DFT results

Calculations on TiO2-II with GGA-PBEsol yield an average volume per atom of 10 Å³/atom. Measurements on TiO2 (P42/mnm) find a volume of 10.39 Å³/atom (300 K, diffraction).